Within HSE06, UCe₃Li₃Se₈ [R3̄m] is found to have a calculated band gap of 2.24 eV.
Within G0W0 with spin-orbit coupling, In₂Mg₃Se₆ [R3] is found to have a calculated band gap of 2.56 eV.
AgLiAu₆ [Cmmm] was studied in HSE06, where its calculated band gap equals 0.00 eV.
SnHgS₃ [C222₁] was studied in HSE06, where its calculated band gap equals 2.06 eV.
Within GW (G0W0@r²SCAN), Ruddlesden-Popper Zr₃Ba₄S₁₀ [I4/mmm] is found to have a calculated band gap of 1.51 eV.
In7P2Sb5 [R3m] was studied in HSE06, where its calculated band gap equals 0.00 eV.
Y₄SnS₇ [P3̄m1] (at a pressure of 1.5 GPa) was studied in optPBE-vdW, where its calculated band gap equals 1.59 eV.
InTbO₃ [P6₃cm] (with r2SCAN cell and atomic positions) was studied in DD-RSH-CAM (remark: 4f levels left out), where its calculated band gap equals 4.68 eV.
Ne [P6₃/mmc] (at a pressure of 8 GPa) was studied in LMBJ, where its calculated band gap equals 25.91 eV. In experiments on Ne (solid, Fm-3m) at ambient pressure, the band gap is 21.4 eV (between occupied and unoccupied single-particle bands).
Within M06-SX, CuNi₄Sc [F4̄3m] is found to have a calculated band gap of 0.00 eV.
Within SCAN, Y₂S₃ [R3̄c] is found to have a calculated band gap of 2.88 eV. When Y2S3 (monoclinic, P21/m) is measured, the band gap is 2.58 eV.
Sc₄NBr₃Cl₂ [C2/m] was studied in HSE06, where its calculated band gap equals 0.00 eV.
Within HSE06+D3, CdMgTeSe [R3m] is found to have a calculated band gap of 1.92 eV.
Within HSE06, Ag8Cr3O12I2 [P63/m] is found to have a calculated band gap of 2.48 eV.
α-YSF [P4/nmm] was studied in Hartree-Fock+SOC, where its calculated band gap equals 8.88 eV.
Within HSE06+D3(BJ), SbSe₂ [C2/m] is found to have a calculated band gap of 1.19 eV.
K2LiPu3O12 [R-3m] was studied in HSE06, where its calculated band gap equals 2.44 eV.
Within PBEsol, ZnAu₄Hf [F4̄3m] is found to have a calculated band gap of 0.00 eV.
Within PBEsol, Au₃AgO₄ [P1̄] (ordered P1̄ structure with 43% unlike-atom pairs) is found to have a calculated band gap of 0.00 eV.
La₂I₃Cl₃ [P6̄] was studied in QSGW, where its calculated band gap equals 5.36 eV.
Within HSE06, NiTa₃W₂ [P4/mmm] is found to have a calculated band gap of 0.00 eV.
Within HSE06, MgCs₂S₂ [Ibam] is found to have a calculated band gap of 3.85 eV.
Within HSE06, NbBaO₂N [Pmc2₁] is found to have a calculated band gap of 2.78 eV. In experiments on NbBaO2N (alloy, Pm-3m), the band gap is 1.8 eV (optical absorption edge).
Within HSE06@PBE, MgHgSe₂ [R3m] (cell parameters taken from HgMgS₂) is found to have a calculated band gap of 1.42 eV.
PmCo2Si2 [I4/mmm] was studied in r²SCAN (remark: 4f levels left out), where its calculated band gap equals 0.00 eV.
Within HSE06, FeTi3(PO4)6 [R3] is found to have a calculated band gap of 0.72 eV.
Within r²SCAN+rVV10, AgCl3 [R-3m] is found to have a calculated band gap of 0.75 eV.
SrAg2S2 [P-3m1] was studied in LDA, where its calculated band gap equals 0.65 eV.
Within HSE06+D3, GeCl₃F₃Si [C2/m] (at a pressure of 2 GPa) is found to have a calculated band gap of 6.36 eV.
TeO₂F₂ [P4/mmm] was studied in r²SCAN+rVV10, where its calculated band gap equals 1.07 eV.
Within HSE06, BiCa₂F [Cmcm] is found to have a calculated band gap of 1.06 eV.
Within r²SCAN+D3(BJ)-ATM+SOC, AlPtCa [Pnma] is found to have a calculated band gap of 0.00 eV.